Researchers measured Tm2O3 (Ia-3, Z = 16, diffraction) and found that its unit-cell volume is 1150 Å³.

When EuAl4Si2Ir (P4/mmm, Z = 1, single crystal, 295 K, single-crystal X-ray diffraction) is measured, the unit-cell volume is 145.4 Å³.

When TiBr4 (D1_1 (SnI4 type), Pa-3, Z = 8, diffraction) is measured, the unit-cell volume is 1431 Å³.

Researchers measured ZnO (wurtzite, P63mc, 4 atoms per cell) and found that its unit-cell volume is 47.57 Å³.

When K2PtC2 (P-3m1, Z = 1, 4 K, neutron powder diffraction) is measured, the unit-cell volume is 117.5 Å³.

Researchers measured GdAu (Pm-3m, Z = 1, diffraction) and found that its unit-cell volume is 46.69 Å³.

When C12H28N2O4Pd (P-1, 47 atoms per cell, 293 K, diffraction) is measured, the unit-cell volume is 442.4 Å³.

When LaTiO3 (Pm-3m, 5 atoms per cell, diffraction) is measured, the unit-cell volume is 60.24 Å³.

When BaSm2CoO5 (Immm, Z = 2, diffraction) is measured, the unit-cell volume is 261.7 Å³.

When C12H8FeN2 (P21/m, Z = 2, 120 K, diffraction) is measured, the unit-cell volume is 475.5 Å³.

When Na2HgO2 (I4/mmm, Z = 2, diffraction) is measured, the unit-cell volume is 155.8 Å³.

Researchers measured CsCdCl3 (P63/mmc, Z = 6, diffraction) and found that its unit-cell volume is 876.4 Å³.

Researchers measured Sr3BiN (Pm-3m, Z = 1, Guinier powder XRD) and found that its unit-cell volume is 141.2 Å³.

Researchers measured Co21Zr2B6 (Cr23C6 type (tau), Fm-3m, 116 atoms per cell) and found that its unit-cell volume is 1185 Å³.

Researchers measured GaN (hexagonal, P63mc, Z = 2) and found that its unit-cell volume is 45.67 Å³.

Researchers measured Cu2GeO4 (hausmannite type, I41/amd, 28 atoms per cell, X-ray diffraction) and found that its unit-cell volume is 293.9 Å³.

Researchers measured Mn2Sn (filled NiAs (B8) type, P63/mmc, 6 atoms per cell, Sn-saturated at 450 C, off-stoichiometric, X-ray diffraction) and found that its unit-cell volume is 90.12 Å³.

Researchers measured Li2O2 (P63/mmc, 8 atoms per cell, experimental geometry quoted from Föppl) and found that its unit-cell volume is 65.4 Å³.

When LuPdIn (Fe2P type, P-62m, Z = 3) is measured, the unit-cell volume is 185.7 Å³.

Researchers measured CaCO3 (R-3c, hexagonal axes, 30 atoms per cell) and found that its unit-cell volume is 365.6 Å³.

When CrSi (ε cP8, P213, Z = 4) is measured, the unit-cell volume is 97.97 Å³.

When Pr4Se3N2 (C2/c, 36 atoms per cell, diffraction) is measured, the unit-cell volume is 867.7 Å³.

When DyFe4Cu3O12 (Im-3, 40 atoms per cell, 300 K, diffraction) is measured, the unit-cell volume is 391.3 Å³.

Researchers measured GdCo5 (D2d, P6/mmm, Z = 1) and found that its unit-cell volume is 84.99 Å³.

When TlB3O5 (P212121, Z = 4, diffraction) is measured, the unit-cell volume is 438.6 Å³.

Researchers measured MnTe (α, NiAs type, P63/mmc, Z = 2, 175 K) and found that its unit-cell volume is 98.56 Å³.

Researchers measured RhSbS (P213, 12 atoms per cell, X-ray diffraction) and found that its unit-cell volume is 219 Å³.

When H4C5INO (P21/c, 48 atoms per cell, 295 K, diffraction) is measured, the unit-cell volume is 654.4 Å³.

Researchers measured H6C2N3 (P21/c, 44 atoms per cell, 295 K, diffraction) and found that its unit-cell volume is 348.3 Å³.

When LiPH6C3O7 (P-1, 36 atoms per cell, 85 K, diffraction) is measured, the unit-cell volume is 346.1 Å³.

Researchers measured LaIr2Si2 (P4/nmm, 10 atoms per cell, powder XRD) and found that its unit-cell volume is 174.2 Å³.

When La2CN3Cl (Cmmm, 28 atoms per cell, 293 K, diffraction) is measured, the unit-cell volume is 510.5 Å³.